First-principles data

crystal & symmetry & system & theory & remark & result & experiment \\
\hline
monoclinic wolframite-type CuWO$_4$ (100) surface & - & a half-occupied layer of Cu termination above O & r²SCAN & - & surface energy 0.82 J/m^2 & - \\
double perovskite NaLa$_2$IrO$_6$ & - & T = 300 K & r²SCAN & - & frequency ω at which the normalized cumulative κ$_L$ reaches 50% 48 1/cm; frequency ω at which the normalized cumulative κ$_L$ reaches 90% 123 1/cm & - \\
Ga$_2$Al$_2$As$_2$O$_9$ & Pbam, No. 55 & p-type conduction & HSE06 with spin–orbit coupling & - & highest power factor normalised by the relaxation time at 300 K 22 ×10¹⁰ W/(m K² s); highest power factor normalised by the relaxation time at 600 K 31 ×10¹⁰ W/(m K² s); highest power factor normalised by the relaxation time at 900 K 32 ×10¹⁰ W/(m K² s) & - \\
PTeSe3 & P21/c & - & r2SCAN+rVV10 shifted to the HSE06 gap & - & computed offset of the absorption onset above the band gap 0.21 eV; optical absorption edge at 10 μm⁻¹ (direct transitions only) 2.17 eV; direct contribution to the absorption coefficient at 589 nm 7.6 per μm; photovoltaic efficiency limit of a 0.5 μm film from direct optical transitions 25.2 % & - \\
barium rhodium phosphide Ba$_2$RhP & Amm2, No. 38 & - & r2SCAN+rVV10 & - & abs. cross section per particle volume (small sphere in water, 400–700 nm) 17 μm²/μm³; abs. cross section per particle volume (small sphere in water, 700–1350 nm) 3.4 μm²/μm³ & - \\
indium tantalum sulfide InTaS$_2$ & P$\bar{6}$m2, No. 187 & - & r²SCAN & - & worst-axis resistivity scaling figure of merit ρ$_0$ × λ 38.0 ×10⁻¹⁶ Ω m² & - \\
zinc chromium tin oxide ZnCr$_2$SnO$_6$ & R3, No. 146 & - & r2SCAN with spin–orbit coupling & - & spin magnetization 0.67 T & - \\
Ca(OH)2 & P-3m1 & - & revPBE+D3 & - & formation energy -1.90 eV per atom & formation enthalpy = -986.1 kJ/mol (298.15 K, assessed experimental reference value) \\
double perovskite Ba$_2$InSbO$_6$ & - & magnesium substitutional on indium (Mg$_\text{In}$) & HSE & further charges may be stable & (-1/+1) charge transition level below the CBM 2.11 eV & - \\
PtSSe & C2/m, No. 12 & - & PET-OMat-S+D3(BJ) (machine-learned potential) & - & mean atomic volume 20.4 Å^3/atom & - \\
Ag$_2$MgGeS$_4$ & I$\bar{4}$, No. 82 & - & r²SCAN & - & distance to the convex hull 3 meV atom⁻¹; cohesive energy E$_c$ 3.55 eV per atom; density 4.09 g/cm³ & - \\
calcium gold phosphide Ca$_2$AuP & P2$_1$/m, No. 11 & - & r²SCAN & - & average QTAIM charge of Ca 1.43 e; average QTAIM charge of Au -1.19 e; average QTAIM charge of P -1.67 e & - \\
La2Au5Zn5 & Pmmm & - & r²SCAN & - & DOS at the Fermi level (SOC included) 0.56 per eV per atom & - \\
La-Y-Ir-Cu compound LaY$_2$Ir$_7$Cu$_2$ & R$\bar{3}$m, No. 166 & - & r²SCAN & - & electronic density of states at the Fermi level N(E$_F$) 0.60 per eV per atom & - \\
Sc-In-Sn compound Sc$_{12}$In$_3$Sn & P4/mmm, No. 123 & - & r²SCAN & - & net spin moment with SOC 8.20 μB per formula unit & - \\
C$_{18}$H$_{16}$FNO & P2$_1$, No. 4 & - & r2SCAN with spin–orbit coupling & - & spin splitting ΔE$_{VB}$ 0.00 meV; conduction-electron spin splitting 0.00 meV & - \\
melt-quenched amorphous Si–N–O (78 at.% Si, 17 at.% N and 5 at.% O, ρ = 2.291 g/cm³) & - & - & r2SCAN+rVV10 & a learned potential made the glass & hydrostatic pressure -3.1 GPa & - \\
C10H10Fe & P21/c & at 2 GPa & r2SCAN+D3(BJ) & doubtful & directional harmonic mean hole mass ⟨1/m$_h$*⟩⁻¹ 9.062 mₑ & - \\
La-Rh-In compound La$_2$Rh$_2$In & Immm, No. 71 & - & r²SCAN & - & abs. cross section per particle volume (small sphere in water, 400–700 nm) 14 μm²/μm³; abs. cross section per particle volume (small sphere in water, 700–1350 nm) 6.4 μm²/μm³ & - \\
Zr-Nb-Al compound Zr$_2$NbAl & Cmcm, No. 63 & (001) face & r²SCAN & - & work function Φ 4.13 eV & - \\
aluminum tantalum oxide AlTa$_2$O$_6$ & P2$_1$/c, No. 14 & - & r2SCANh & - & computed minimum vertical gap between the valence and conduction bands 1.23 eV; computed electronic band gap E$_g$ with SOC included 1.21 eV; density 8.39 g/cm³; E$_{compound}$ − E$_{competing}$ phases 32 meV atom⁻¹ & - \\
barium aluminum bismuth arsenide Ba$_2$AlBiAs & P2$_1$/m, No. 11 & - & r2SCAN+rVV10 & - & bare Drude plasma energy 2.59 eV; minimum unscreened ħω_p over polarizations 0.83 eV; lowest plasmon energy 10.63 eV; total solar absorptance of an opaque surface 65 %; T$_{lum}$ (film thickness 10 nm) 51 %; spectral width of the indefinite-permittivity range 0.67 eV & - \\
francium copper gold sulfide FrCuAu$_2$S$_2$ & C2/m, No. 12 & - & r2SCAN+rVV10 & - & distance to the convex hull 8 meV atom⁻¹; density 7.35 g/cm³; formation energy with SOC -0.521 eV per atom & - \\
KAlH$_4$P$_4$O$_{14}$ & P$\bar{1}$, No. 2 & T = 300 K & r2SCAN+rVV10 & - & median group velocity v$_g$ of the heat carriers in the direction of maximum thermal conductivity 2.2 km s⁻¹ & - \\